| Crystal | Symmetry | Case | Functional | Remark | Theoretical smallest valence-to-conduction band gap at the same k-point [eV] | observed |
|---|---|---|---|---|---|---|
| hexagonal GaP | - | under biaxial strain of +1.2% in the (101̄0) plane | HSE | - | 2.177 | GaP (P63mc): band gap 2.19 eV (nanostructure, film, 10 K, photoluminescence excitation) |
| ScInAl2O6 | P-3m1 | at 12 GPa | DD-RSH-CAM | - | 6.747 | - |
| 3C-AlN | - | -1% [110] uniaxial strain | GW (G₀W₀@HSE06) | - | 6.461 | AlN (F-43m): smallest direct gap 5.93 eV (film, spectroscopic ellipsometry) |
| cubic AuInZr | F4̄3m, cubic | at the lattice parameters of TiAuIn | HSE | - | 0.924 | - |
| InGaSeTe | P3m1 | -1% biaxial strain in the (0001) plane | DFT-LDA | doubtful: the gap is so narrow that the bands may be crossed or inverted | 0.112 | - |
| hexagonal CuRbTe | P6₃/mmc, hexagonal | - | HSE | - | 1.527 | - |
| Cd2Hg3S3Se2 | Imm2 | - | HSEsol | - | 0.677 | - |
| Sc2S3 | R-3 | - | HSE | - | 2.831 | Sc2S3 (Fddd): band gap 2.78 eV |